C7H8Cl3N4ORe (P-1, Z = 2, 293 K, diffraction) by measurement -> cell volume 592.8 Å³, or 12.35 Å³ per atom
HgCr2Se4 (cubic, Fd-3m, Z = 8) by measurement -> cell volume 1243 Å³, or 22.20 Å³ per atom